DFT results

compound, space group, expt., method, remark, result
GaNaO₄Si, P6₃, -, HSE06, -, calculated minimum direct band gap 5.87 eV; calculated band gap with SOC 5.87 eV
AsCs₅F₂O₄, Amm2, -, r²SCAN+rVV10, -, calculated minimum direct band gap 3.85 eV
CuSrTbTe₃, Cmcm, -, HSE06, 4f levels left out, calculated minimum direct band gap 1.46 eV; calculated band gap with SOC 0.94 eV; calculated smallest direct gap including spin–orbit coupling (SOC) 1.28 eV
LiOSeY, P4/nmm, -, HSE06, -, calculated minimum direct band gap 3.58 eV; calculated band gap with SOC 3.45 eV
I₅K₂NORu, Pnma, -, HSE06, -, calculated minimum direct band gap 2.23 eV; calculated band gap with SOC 2.02 eV; calculated smallest direct gap including spin–orbit coupling (SOC) 2.08 eV
Ga₃O₆Sc, P2₁/m, -, r2SCAN, -, calculated minimum direct band gap 3.54 eV
RbSr(BH4)3, Pna21, -, HSE06, -, calculated minimum direct band gap 7.15 eV; calculated band gap with SOC 7.15 eV
F₈GeRa₂, C2/m, -, HSE06, -, calculated minimum direct band gap 8.00 eV; calculated band gap with SOC 7.88 eV; calculated smallest direct gap including spin–orbit coupling (SOC) 7.94 eV
GaS, R3m, "GaS (3-layer polytype, R3m): band gap 2.53 eV (nanostructure, optical); GaS (P63/mmc): smallest direct gap 2.8 eV (298 K, approximate one-photon absorption edge), density 3.86 g/cm³ (298 K)", HSE06+D3, -, calculated minimum direct band gap 2.71 eV; calculated band gap with SOC 2.18 eV; volumetric mass density 4.06 g/cm³; signed distance to the hull of all other phases (positive above) -86 meV per atom
C₁₂H₁₂N₂O₄S₂, C2/c, -, HSE06, -, calculated minimum direct band gap 3.37 eV; calculated band gap with SOC 3.37 eV
Br₅In₂LiMn, Cmc2₁, -, HSE06, -, calculated minimum direct band gap 2.69 eV
Ge2SeI2, R-3m, -, HSE06, -, calculated minimum direct band gap 1.45 eV; calculated band gap with SOC 1.36 eV; calculated smallest direct gap including spin–orbit coupling (SOC) 1.36 eV